{"compound": "Na2LiSbSe4", "space_group": "I-4", "method": "r2SCAN meta-GGA", "lowest optical phonon at the zone centre (negative if imaginary) [cm⁻¹]": 42.07, "mean electronic relative permittivity": 4.945, "long-wavelength refractive index (mean over directions)": 2.224}
{"compound": "CaMg2Bi2", "space_group": "P-3m1", "system": "pressurized to 0.5 GPa", "method": "GGA-PBEsol", "lowest optical phonon at the zone centre (negative if imaginary) [cm⁻¹]": 56.71, "mean lattice thermal conductivity at 300 K [W/(m K)]": 4.488, "lattice thermal conductivity across the c axis at 300 K [W/(m K)]": 4.307, "lattice thermal conductivity along the c axis at 300 K [W/(m K)]": 4.849, "mean lattice thermal conductivity at 300 K with a single isotope of each element [W/(m K)]": 4.508, "experimental value": "CaMg2Bi2 (P-3m1) at ambient pressure: thermal conductivity = 2.91 W/(m K) (polycrystal, 295 K, less the electrons' part, measured total less Wiedemann-Franz electronic part); CaMg2Bi2 (P-3m1) at ambient pressure: thermal conductivity = 2.9 W/(m K) (polycrystal, 302 K, less the electrons' part)"}
{"compound": "orthoenstatite-type MgGeO3", "method": "rigid-ion Morse (force field)", "lowest optical phonon at the zone centre (negative if imaginary) [cm⁻¹]": 46.98}
{"compound": "ordered Cd0.6Hg0.4Se", "space_group": "I-4m2", "method": "MACE-MPA-0+D3(BJ) (machine-learned potential)", "lowest optical phonon at the zone centre (negative if imaginary) [cm⁻¹]": 11.22}